Simulation summary

When Mn5Co8Ga3 (R-3m) is calculated with r2SCAN meta-GGA, the nearest-neighbour Mn–Co distance is 2.44 angstrom and the nearest-neighbour Co–Ga distance is 2.46 angstrom.

When K$_2$Cd$_2$OSe$_2$ (C2/m) is calculated with r2SCAN+rVV10, the energy separation between the two highest valence bands is 0.01 eV.

We ran r2SCAN meta-GGA on Ti$_5$Fe$_3$ (P4/mmm) and found that its shear modulus G is 83.0 GPa, its E-modulus is 212 GPa, its negative ratio of transverse to axial strain is 0.28, its mass per unit volume is 6.16 g/cc, its bulk modulus of elasticity is 160 GPa and its universal anisotropic index is 0.34.

We ran r2SCAN meta-GGA on Cs$_2$Rb$_3$TlF$_6$ (C2/m) and found that its 5p-projected electron count per Cs site in the occupied bands is 5.9, its band center ε_5p − E$_{VBM}$ of occupied Cs states is -6.14 eV, its 4p-projected electron count per Rb site in the occupied bands is 6.0, its band center ε_4p − E$_{VBM}$ of occupied Rb states is -8.45 eV, its 6s-projected electron count per Tl site in the occupied bands is 1.8 and its band center ε_6s − E$_{VBM}$ of occupied Tl states is -2.56 eV.

When MgGa$_3$SnP$_5$ (P1) is calculated with r2SCAN meta-GGA, the mass per unit volume is 3.82 g/cc, the signed distance to the hull of all other phases (positive above) is 26 meV per atom and the E$_{coh}$ per atom is 3.50 eV atom⁻¹.

We ran r2SCAN meta-GGA on orthorhombic gadolinium molybdate and found that its K/G is 1.49, its longitudinal speed of sound is 4.25 km s⁻¹, its transverse sound velocity is 2.53 km s⁻¹, its mean sound velocity v$_m$ is 2.80 km s⁻¹, its Debye characteristic temperature is 323 K and its minimal lattice thermal conductivity (k$_{min}$) is 0.78 W/mK.

When CaNi$_5$Sn$_3$ (Cmcm) is calculated with r2SCAN meta-GGA, the calculated bandgap energy is 0.00 eV.

When the K$_2$RuBr$_6$(001) surface (C2/m) (11.8 Å film) is calculated with HSE06 hybrid DFT, the γ$_{surf}$ is 0.06 J/m².

We ran r2SCAN meta-GGA on Ta2O5 (Cm) (remark: signs depend on the cell's orientation) and found that its nonlinear optical coefficient d$_{33}$ is 2.73 pm/V, its nonlinear optical coefficient d$_{31}$ is 1.22 pm/V, its nonlinear optical coefficient d$_{11}$ is 1.18 pm/V, its nonlinear optical coefficient d$_{32}$ is 0.76 pm/V, its nonlinear optical coefficient d$_{13}$ is -0.09 pm/V and its nonlinear optical coefficient d$_{12}$ is 0.01 pm/V.

In experiments on ScAu (Pm-3m), the volume is 19.14 Å³/atom (diffraction). We ran optB88-vdW on ScAu (Pm-3m) and found that its average volume per atom is 19.5 Å^3/atom.

Measurements on GdFe2 (Fd-3m) find a formation enthalpy of -35 kJ/mol, or -0.12 eV per atom (at 298 K, by solution calorimetry). When GdFe$_2$ (Fd$\bar{3}$m) is calculated with DFT (PBEsol), the formation energy per atom is -0.07 eV atom⁻¹.

When Ba$_3$PdAu (C2/m) is calculated with r2SCAN meta-GGA, the density of states at the Fermi level is 0.64 per eV per atom.

We ran HSE06 hybrid DFT on LiTaN$_2$ (I$\bar{4}$2d) (on the lattice of LiVN2) (remark: without LO-TO splitting) and found that its highest Γ-point phonon frequency is 971 cm⁻¹.

When Ba$_2$HfSnO$_6$ (Fm$\bar{3}$m) (temperature: 300) is calculated with Boltzmann equation in the hybrid HSE06, the average lattice thermal conductivity at 300 K (HSE06) is 8.34 W/mK, the κ$_L$ along the lowest-κ direction at 300 K (HSE06, BTE) is 8.34 W/mK, the HSE06 Boltzmann-transport lattice thermal conductivity anisotropy (highest/lowest direction) at 300 K is 1.00, the mean fractional phonon linewidth ⟨Γ/ω⟩ at T = 300 K from HSE06 is 1.7 % and the coherence fraction κ$_C$/κ$_L$ at 300 K (HSE06, BTE) is 4.67 %.

When MgPd15Bi4 (P4/mmm) is calculated with r2SCAN meta-GGA, the unscreened free-electron (Drude) plasma energy is 2.79 eV, the unscreened plasma energy (minimum over polarisation directions) is 2.06 eV, the −Re(ε)/Im(ε) at a wavelength of 633 nm is 0.15, the solar absorptance α$_s$ (opaque) is 37 %, the luminous transmittance of a 10 nm thick film is 14 % and the spectral width of the hyperbolic regime is 0.00 eV.

We ran r2SCAN meta-GGA on VFeRuGa (F$\bar{4}$3m) and found that its logarithmic derivative of the magnetic moment with respect to volume is 13.8 and its bulk modulus of elasticity is 193 GPa.

When the wolframite-type manganese molybdate(001) surface (P2/c) (O-terminated, with O and MnMo beneath) is calculated with r2SCAN+U, the mean tensile surface stress (τ$_{11}$ + τ$_{22}$)/2 is 0.0 N/m.

We ran r2SCAN meta-GGA on Y$_2$MnGe$_3$ (Pmm2) and found that its volume magnetization μ$_{0M}$ is 0.33 T and its degree of spin polarisation at the Fermi energy is -7 %.

When Sr$_2$Pb$_4$Sb$_3$As (Cm) is calculated with DFT (PBEsol), the formation energy per atom is -0.44 eV atom⁻¹.

When Cu$_8$Ga$_3$ (C2/m) is calculated with r2SCAN meta-GGA, the lightness (L*) is 85, the CIELAB a* is 1, the b* coordinate in CIELAB colour space is 9 and the chroma (C*$_{ab}$) is 9.

We ran r2SCAN+rVV10 with HSE06 band edges on a selenium-for-sulfur substitution in TlSbP$_2$S$_6$ (P2$_1$) (site 2a at 0.17 0.41 0.52) (remark: further charges may be stable) and found that its donor level (0/+) above E$_v$ is 0.11 eV and its donor level (0/+) below E$_c$ is 2.52 eV.

When GeIrTe (P21/c) is calculated with r2SCAN + SOC (remark: The undoped crystal's own electrons and holes change the coefficient by 10 μV/K or more up to 10¹⁸ per cm³ at 900 K, and the second set's often at heavier doping and lower temperature too. Those values hang on the gap, and on giving electrons and holes the same relaxation time. r2SCAN usually makes a gap too narrow. HSE06 gives these bands a gap of 1.32 eV), the carrier concentration n = p in the undoped material at 600 K is 9e+15 cm⁻³ and the carrier concentration n = p in the undoped material at 900 K is 5.6e+17 cm⁻³.

We ran PBEsol+SOC on tricobalt nitride (P6$_3$22) and found that its DOS near E$_F$ (about ±0.2 eV) is 1.239 states/eV per atom, its largest on-site spin moment is 0.918 μB and its maximum absolute m$_{orb}$ over all atomic sites is 0.032 μB.

We ran r2SCAN meta-GGA on Ca$_3$Al$_2$TiSi$_3$O$_{13}$F$_2$ (P$\bar{1}$) and found that its Bader volume averaged over Ca sites is 11.6 Å3, its Bader volume averaged over Al sites is 3.1 Å3, its Bader volume averaged over Ti sites is 6.7 Å3, its Bader volume averaged over Si sites is 2.8 Å3, its Bader volume averaged over O sites is 14.3 Å3 and its Bader volume averaged over F sites is 11.2 Å3.